Calculated properties

Crystal & Space group & System & Functional & Remark & Result & expt. \\
\hline
BaAgP & P-6m2 & - & r²SCAN+rVV10 shifted to the HSE06 gap & - & refractive index at 589 nm (across c) 4.27; refractive index at 589 nm (along c) 3.43 & - \\
Sr2Ca2Sb2O & I4/mmm, no. 139 & T = 300 K & r²SCAN+rVV10 & - & lattice thermal conductivity (a) 5.8 W/(m K); lattice thermal conductivity (b) 5.8 W/(m K); lattice thermal conductivity (c) 2.0 W/(m K) & - \\
arupite (Ni3(PO4)2·8H2O) & - & - & r²SCAN+U+rVV10 & - & largest spin moment within a sphere 1.73 μB & - \\
Ba2RuRhGe2 & P-4m2, no. 115 & -0.5% [100] uniaxial strain & HSE & without LO-TO splitting & top optical phonon 272 cm⁻¹ & - \\
Rh14CuZn & P4/mmm, no. 123 & - & r²SCAN & - & unscreened plasma energy of free electrons 5.03 eV; least unscreened plasma energy over polarisations 4.02 eV; lowest plasmon 8.73 eV; plasmonic quality −ε1/ε2 at 633 nm 1.2; sunlight absorbed by an opaque piece 19 %; daylight through a 10 nm film 12 % & - \\
Sr2NiAu & P63/mmc, no. 194 & - & MACE-MPA-0 (machine-learned potential) & - & volume 33 Å³ per atom & - \\
Nb3InB2 & P63/mmc & - & r²SCAN & - & unscreened plasma energy of free electrons 2.76 eV; least unscreened plasma energy over polarisations 2.53 eV; lowest plasmon 19.17 eV; sunlight absorbed by an opaque piece 48 %; daylight through a 10 nm film 24 %; width of hyperbolic range 0.00 eV & - \\
MgTe2O5 & Pbcn, no. 60 & (001)-oriented surface & r²SCAN+rVV10 & - & surface semilocal electron affinity 2.00 eV; surface semilocal ionisation energy 4.69 eV & - \\
hexagonal ZnO (0001)A with a rhombohedral Al4C3 (0001) overlayer & - & - & r²SCAN+rVV10 & - & work of separation 2.28 J/m²; shortest distance across 1.96 Å; interface dipole -0.05 eV & - \\
hexagonal La2O3 & P-3m1, no. 164 & Vac_O-F_O pair & HSE & - & net spin moment (charge +3) 0 μB; net spin moment (charge +2) 1 μB; net spin moment (charge +1) 0 μB & - \\
ZrPd4Zn3 & R-3m & - & r²SCAN & - & colour CIELAB (L*) 75; colour CIELAB (a*) -2; colour CIELAB (b*) 0.00; colour CIELAB (C*) 2 & - \\
zinc-blende InP & F-43m & O on P's site next to a vacancy of P & HSE & the host may rearrange around O_P–v_P(+2) & binding energy (positive if they attract) (Fermi level at the valence band's top) -0.37 eV; binding energy (positive if they attract) (Fermi level at mid-gap) 0.20 eV & - \\
Cd2Zn3S2Te3 & R3m & +2.4% biaxial strain in the (0001) plane & GGA-PBEsol & - & lowest optical phonon at the zone centre (negative if imaginary) 25.22 cm⁻¹ & - \\
Ta2CrFe3 & R-3m, no. 166 & - & r²SCAN & - & volume 13 Å³ per atom & - \\
P2Se & C2/m, no. 12 & - & r²SCAN with spin–orbit coupling & - & r2SCAN gap with the coupling 0.61 eV & - \\
NbV3O8 & Cm, no. 8 & temperature: 300 & HSE & - & share of the heat-carrying phonons' scattering that is by four-phonon collisions at 300 K by the Boltzmann equation in HSE06 6.9 %; free path beyond which half of the heat is carried at 300 K by the Boltzmann equation in HSE06 34.8 nm & - \\
Ge4SSe2Te & Pm, no. 6 & 2D form, 3 layers thick & r²SCAN+rVV10 & - & cleavage energy 0.5 J/m² & - \\
Cs & Fm-3m & - & HSE & - & volume 121 Å³ per atom & Cs (Im-3m): volume 110.45 Å³/atom (5 K, diffraction) \\
Hf3FeZn2 & Cmmm, no. 65 & - & r²SCAN & - & mean Bader basin volume (Hf) 15.7 Å³; mean Bader basin volume (Fe) 18.6 Å³; mean Bader basin volume (Zn) 18.7 Å³ & - \\
Y4Zr3O12 & P-1, no. 2 & Y_Zr center, most favourable growth environment for this defect, position 2i, (x, y, z) = (0.15, 0.6, 0.33) & r²SCAN with HSE06 band edges & - & formation energy with Fermi level at valence band top (charge +1) 0.81 eV; formation energy with Fermi level at valence band top (charge 0) 1.39 eV; formation energy with Fermi level at valence band top (charge -1) 2.40 eV & - \\
Co3(N2H4)2(N3)6 & P21/c & - & r²SCAN & - & effective density of valence states at 300 K 5.9e+20 per cm³; distance to the next valence band of its spin 0.00 eV; distance to the valence top of the other spin 0.10 eV & - \\
Au3TiTe4 & P-43m, no. 215 & - & r²SCAN+rVV10 & - & reflectance (450 nm) 27 %; reflectance (550 nm) 36 %; reflectance (633 nm) 46 %; reflectance (650 nm) 46 % & - \\
ordered HfGe0.5Si0.5 & Amm2, no. 38 & - & r²SCAN & - & mean Bader basin volume (Hf) 14.9 Å³; mean Bader basin volume (Ge) 20.4 Å³; mean Bader basin volume (Si) 19.6 Å³ & - \\
La3Ni6Zn2 & Im-3m & - & r²SCAN & - & nearest neighbours (Ni–Zn) 2.53 Å; nearest neighbours (La–Ni) 2.79 Å & - \\
ScB4 & P4/mbm, no. 127 & - & r²SCAN & - & shear modulus 105 GPa; Young's modulus 265 GPa; Poisson ratio 0.26; density 3.12 g/cm³; hydrostatic bulk modulus 182 GPa; universal anisotropy index 2.1 & - \\
Ag2GaAlO4 & P-3m1, no. 164 & - & HSE & - & calculated least direct gap 3.79 eV; calculated band gap with spin-orbit coupling 2.42 eV & - \\
Cs2SrEuBi2 & P-4m2, no. 115 & - & r²SCAN+U & - & Neel temperature 17 K; mean field temperature 33 K; Curie Weiss temperature -35 K; magnon bandwidth 2.5 meV; fastest magnon speed 1.5 km/s & - \\
VW2MoSi8 & Pmmm, no. 47 & - & PET-OMat-S (machine-learned potential) & - & volume 13 Å³ per atom & - \\
TaNi15Cu4 & P4/mmm, no. 123 & - & r²SCAN & - & electrons per atom (filled shells, Ta 5d) 4.1; band centre from the Fermi level (filled shells, Ta 5d) -3.65 eV; electrons per atom (filled shells, Ni 3d) 8.8; band centre from the Fermi level (filled shells, Ni 3d) -2.01 eV; electrons per atom (filled shells, Cu 3d) 9.7; band centre from the Fermi level (filled shells, Cu 3d) -3.02 eV & - \\
Be2SnSiAs4 & I-4, no. 82 & P_Si center, in the growth regime where the defect forms most readily & r²SCAN with HSE06 band edges & further charges may be stable & formation energy with Fermi level in mid gap 1.11 eV & - \\
Y6In2CO & Fm-3m, no. 225 & - & r²SCAN & - & electrons per atom (filled shells, Y 4d) 1.9; band centre from the Fermi level (filled shells, Y 4d) -2.31 eV; electrons per atom (filled shells, In 5s) 1.1; band centre from the Fermi level (filled shells, In 5s) -5.95 eV; electrons per atom (filled shells, In 5p) 2.6; band centre from the Fermi level (filled shells, In 5p) -1.87 eV & - \\
Ni2TaAl & Fm-3m, no. 225 & - & r²SCAN & - & rms displacement along one axis at 298 K (Ni) 0.105 Å; rms displacement along one axis at 298 K (Ta) 0.068 Å; rms displacement along one axis at 298 K (Al) 0.074 Å & - \\